Simulation summary

Within DFT-r2SCAN, rhombohedral Ru3YTe3O18 (R32) is found to have an average volume per atom of 13.6 Å^3/atom. Within r2SCAN+U, CsV2MoO8 (P-1) is found to have an effective mass of electrons of 1.90 m_0. Within r2SCAN+rVV10, rhombohedral Bi2Se2S (R-3m) is found to have a root mean square atomic displacement (Bi, ∥ c, 298 K) of 0.123 angstrom, a r.m.s. amplitude of thermal vibration of Bi transverse to the c-axis at T = 298 K of 0.104 angstrom, a root mean square atomic displacement (Se, ∥ c, 298 K) of 0.109 angstrom, a r.m.s. amplitude of thermal vibration of Se transverse to the c-axis at T = 298 K of 0.107 angstrom, a root mean square atomic displacement (S, ∥ c, 298 K) of 0.113 angstrom and a r.m.s. amplitude of thermal vibration of S transverse to the c-axis at T = 298 K of 0.112 angstrom. rhombohedral ZrMgAs2 (R-3m) was studied in DFT-r2SCAN, where its optical dielectric constant (real part, 633 nm) equals -1.4 and its imaginary part of the dielectric constant at a wavelength of 633 nm equals 11. Within DFT-r2SCAN, ScSi2TaO8 (I-4m2) is found to have a lowest ω_opt(Γ) (< 0 if imaginary) of 142.3 cm⁻¹, an orientation-averaged phonon thermal conductivity at room temperature of 15.56 W/(m·K), a κL perpendicular to c at room temperature of 14.98 W/(m·K), a lattice thermal conductivity κL along c at room temperature of 16.72 W/(m·K) and a mean phonon thermal conductivity κph at room temperature, excluding phonon-isotope scattering of 15.59 W/(m·K). Y5RhIn4 (P4/mmm) was studied in DFT-r2SCAN (remark: metallic, and in good metals electrons carry most of the heat), where its B/G equals 2.40, its vl equals 4.00 km s⁻¹, its shear sound velocity equals 2.07 km s⁻¹, its average speed of sound equals 2.32 km s⁻¹, its Debye temp. equals 236 K and its lower limit of lattice thermal conductivity equals 0.53 W/(m·K). Within DFT-r2SCAN, orthorhombic TaYN2O (Pmc2_1) is found to have a formation enthalpy of -2.25 eV atom⁻¹. Electrons in ZrSiSe (P4/nmm) was studied in r2SCAN with spin–orbit coupling (remark: The undoped crystal's own electrons and holes change the coefficient by 10 μV/K or more up to 10²⁰ per cm³ at 300 K, up to 10²¹ at 600 K and up to 10²¹ at 900 K, and the second set's often at heavier doping and lower temperature too. Those values, of which some even have their sign reversed, hang on the overlap, and on giving electrons and holes the same relaxation time. r2SCAN can close a real gap. HSE06 gives these bands no gap), where its Seebeck coefficient at 900 K and a carrier concentration of 1e+18 cm⁻³ equals 15 μV/K, its Seebeck coefficient at 900 K and a carrier concentration of 1e+19 cm⁻³ equals 14 μV/K and its Seebeck coefficient at 900 K and a carrier concentration of 1e+21 cm⁻³ equals -54 μV/K. Mobile electrons in tetragonal SnSr4Te5 (I4/mmm) was studied in r2SCAN with spin–orbit coupling (remark: The undoped crystal's own electrons and holes change the coefficient by 10 μV/K or more up to 10¹⁸ per cm³ at 900 K, and the second set's often at heavier doping and lower temperature too. Those values hang on the gap, and on giving electrons and holes the same relaxation time. r2SCAN usually makes a gap too narrow. HSE06 gives these bands a gap of 1.07 eV), where its Seebeck coefficient at 900 K and a carrier concentration of 1e+18 cm⁻³ equals -523 μV/K, its Seebeck coefficient at 900 K and a carrier concentration of 1e+19 cm⁻³ equals -378 μV/K, its Seebeck coefficient at 900 K and a carrier concentration of 1e+20 cm⁻³ equals -207 μV/K and its Seebeck coefficient at 900 K and a carrier concentration of 1e+21 cm⁻³ equals -77 μV/K. scheelite-type MoSrO4 (biaxially strained by +3% in the (100) plane) was studied in DFT-r2SCAN, where its average volume per atom equals 15.1 Å^3/atom. As measured, unstrained MoSrO4 (I41/a) has a volume of 14.64 Å³/atom (298 K, diffraction). Within DFT-r2SCAN, TiFe2Al5 (I4/mmm) is found to have an average volume per atom of 14.1 Å^3/atom. monoclinic TiHf2C2 (C2/m) was studied in DFT-r2SCAN, where its modulus of elasticity in shear equals 132 GPa, its modulus of elasticity in tension equals 321 GPa, its lateral contraction ratio ν equals 0.21, its D_calc equals 10.2 g/cc, its K equals 187 GPa and its universal anisotropy factor AU equals 0.08.